Simulation summary

According to r2SCAN meta-GGA, ScRhPtZn (space group F-43m) has a volume per atom of 15 Å³/atom.

According to r2SCAN meta-GGA, fluorite-type scandium dihydride has a volume per atom of 9 Å³/atom. Experiment gives it a volume of 9.12 Å³/atom (diffraction).

At the r2SCAN+rVV10 level, AlLiNa2F6 (space group I4_122, No. 98) shows a volume per atom of 11 Å³/atom. Experimentally, AlLiNa2F6 (P21/c) has a volume of 10.65 Å³/atom (diffraction).

At the r2SCAN meta-GGA level, KNbO2 (space group P63/mmc) shows a volume per atom of 13 Å³/atom.

At the r2SCAN+D4 level, SCl5F (space group P-43m) shows a volume per atom of 29 Å³/atom.

According to r2SCAN meta-GGA, Sc2RuZn5 (space group Pn-3m) has a volume per atom of 15 Å³/atom.

At the DFT-LDA level, Cd2SeTe (space group P-4m2) shows a volume per atom of 30 Å³/atom.

According to PET-OMAD-S (machine-learned potential), Y3LuNi4Sb4 (space group P-43m) has a volume per atom of 20 Å³/atom.

According to r2SCAN meta-GGA, BeHPO4·H2O (space group Cc, No. 9) has a volume per atom of 9 Å³/atom.

At the GGA-PBE level, HfSiC2 (space group P-4m2, No. 115) (-2% [100] uniaxial strain) shows a volume per atom of 13 Å³/atom.

According to GGA-PBE, ordered ZnS0.5Te0.5 (space group R3m, No. 160) ((0001)-plane biaxial strain: +2.25%) has a volume per atom of 25 Å³/atom.

At the r2SCAN meta-GGA level, CdRb2GeO4 (space group I-4, No. 82) shows a volume per atom of 18 Å³/atom.

At the HSE06 hybrid DFT level, LiGeSbTe (space group Pmn21) shows a volume per atom of 29 Å³/atom.

At the r2SCAN+D3(BJ) level, LiKTe (space group P4/nmm, No. 129) shows a volume per atom of 29 Å³/atom. Experimentally, it has a volume of 30.12 Å³/atom (diffraction).

At the PET-MAD-S 1.6+D3(BJ) (machine-learned potential) level, B1 strontium sulfide shows a volume per atom of 27 Å³/atom. Measurements on SrS (Fm-3m) find a volume of 27.27 Å³/atom (diffraction).

According to optB88-vdW, MoNb (space group Pm-3m, No. 221) has a volume per atom of 17 Å³/atom.

At the GGA-PBE level, ordered Sc0.5Ga0.5N (space group R-3m, No. 166) ((0001)-plane biaxial strain: +2%) shows a volume per atom of 11 Å³/atom.

At the GGA-PBEsol level, strontium zirconate (space group P4mm, No. 99) shows a volume per atom of 14 Å³/atom. When SrZrO3 (Pnma) is measured, the volume is 13.79 Å³/atom (diffraction).

At the PET-MAD-S 1.6 (machine-learned potential) level, zinc-blende indium phosphide (space group F-43m, No. 216) ((001)-plane biaxial strain: -0.5%) shows a volume per atom of 26 Å³/atom. Measurements on unstrained InP (F-43m) find a volume of 25.27 Å³/atom (diffraction).

According to PET-OMAD-S (machine-learned potential), Nb2TaB6 (space group R-3m, No. 166) has a volume per atom of 9 Å³/atom.

According to GGA-PBEsol, Zr2NaN3 (space group Immm, No. 71) has a volume per atom of 12 Å³/atom.

At the r2SCAN meta-GGA level, quartz-type boron phosphate shows a volume per atom of 10 Å³/atom. Experiment gives BPO4 (P3121) a volume of 9.48 Å³/atom (diffraction).

According to r2SCAN meta-GGA, Zr2RuCd (space group P4/mmm) has a volume per atom of 19 Å³/atom.

At the GGA-PBE level, B3 zinc oxide (6 GPa) shows a volume per atom of 12 Å³/atom. In the lab, ZnO (P63mc) at ambient pressure shows a volume of 11.90 Å³/atom (293 K, diffraction).